Calculated properties

[HSE06] ZnGeAs2 in R3m: calculated energy band gap = 0.0 eV; vs experiment: ZnGeAs2 (I-42d): band gap 1.15 eV
[r2SCAN] As3LaO9 in C2221: calculated energy band gap = 4.0 eV
[r2SCAN+rVV10] Cs2GaInS3Te in Cm: calculated energy band gap = 2.9 eV
[HISS] AsNpS in P4/nmm, +1.5% biaxial strain in the (001) plane, other dimensions held: calculated energy band gap = 0.0 eV